{"compound": "LiO2Rb5Te", "space_group": "P4/mmm", "system": "Mg atom occupying a Li lattice site (MgLi), in the growth that favours it most", "method": "r2SCAN+rVV10 with HSE06 band edges", "formation energy with Fermi level in mid gap [eV]": 1.18}
{"compound": "4H SiC(10-10) with a Mo3Al2C(100) overlayer", "method": "r2SCAN+rVV10", "shortest distance across [Å]": 1.56, "interface dipole [eV]": -0.52}
{"compound": "gamma-H4NBr", "space_group": "P4/nmm", "system": "+1.5% uniaxial strain along [100]", "method": "B3LYP", "calculated smallest direct gap [eV]": 5.870}
{"compound": "Ba4SrTe5", "space_group": "R-3m", "method": "r2SCAN+SOC", "undoped Seebeck coefficient (900 K) [μV/K]": -346}
{"compound": "Co8Mn3Si5", "space_group": "Pm-3m", "method": "r²SCAN", "volume [Å³ per atom]": 10.8}
{"compound": "La12SnSi6", "space_group": "Im-3", "system": "119Sn Mössbauer spectrum", "method": "r²SCAN", "isomer shift against CaSnO3 or SnO2 (Sn) [mm/s]": 1.78, "quadrupole splitting (Sn) [mm/s]": 0.00}
{"compound": "Rb5InPb8", "space_group": "R-3m", "system": "holes", "method": "r2SCAN+SOC", "remark": "The undoped crystal's own electrons and holes change the coefficient by 10 μV/K or more up to 10¹⁹ per cm³ at 600 K and up to 10²⁰ at 900 K, and the second set's often at heavier doping and lower temperature too. Those values hang on the gap, and on giving electrons and holes the same relaxation time. r2SCAN usually makes a gap too narrow. HSE06 gives these bands a gap of 0.50 eV", "highest power factor over relaxation time (300 K) [×10¹⁰ W/(m K² s)]": 18, "highest power factor over relaxation time (600 K) [×10¹⁰ W/(m K² s)]": 35, "highest power factor over relaxation time (900 K) [×10¹⁰ W/(m K² s)]": 40}
{"compound": "La4N2S3", "space_group": "C2/c", "method": "r²SCAN", "elastic constant (C46) [GPa]": -10.7}
{"compound": "HfMoZnZr", "space_group": "P4mm", "method": "HSE", "density of states within about 0.2 eV of the Fermi level [states/eV per atom]": 0.737, "mean Fermi velocity [10⁵ m/s]": 4.509}
{"compound": "C2CoEr", "space_group": "Amm2", "method": "r²SCAN", "elastic constant (C44) [GPa]": 153, "elastic constant (C55) [GPa]": 90.1, "elastic constant (C66) [GPa]": 90.4}
{"compound": "AlCrMnO4 spinel", "space_group": "Imma", "system": "at 600 K", "method": "r2SCAN+U", "frequency below which heat is carried (50%) [cm-1]": 96, "frequency below which heat is carried (90%) [cm-1]": 287}
{"compound": "chalcopyrite AgGaS2", "method": "r²SCAN", "mean static permittivity": 9.1, "mean polar phonon [meV]": 38, "mean phonon [meV]": 24, "measured": "static permittivity = 8.41 (average over crystal directions)"}
{"compound": "BiCa2OSbSr2", "space_group": "I4mm", "method": "r2SCAN+rVV10", "gap slope with pressure [meV/GPa]": -38.1, "calculated gap slope with log volume [eV]": 1.86, "calculated least direct gap slope with log volume [eV]": 1.89, "hydrostatic bulk modulus [GPa]": 48.7}
{"compound": "Ce3HfK4S8", "space_group": "R-3m", "method": "r2SCAN+rVV10", "net moment [μB per atom]": 0.08}
{"compound": "Fe2LaSi2", "space_group": "I4/mmm", "system": "double counting: fixed, bands: r2scan, kelvin: 600", "method": "r2SCAN+DMFT at 600 K with a fixed double counting, paramagnetic", "paramagnet's gap by DMFT [eV]": 0.0, "mass enhancement by DMFT": 1.30, "electronic heat capacity coefficient γ by DMFT, per formula unit [mJ/(mol K²)]": 9.0, "paramagnet's largest lasting local moment along one axis by DMFT [μB]": 0.21, "largest instantaneous local moment along one axis by DMFT [μB]": 1.66}
{"compound": "Cu4GaSn", "space_group": "Cmcm", "method": "r²SCAN", "nearest neighbours (Cu–Cu) [Å]": 2.50, "nearest neighbours (Cu–Ga) [Å]": 2.55, "nearest neighbours (Cu–Sn) [Å]": 2.66}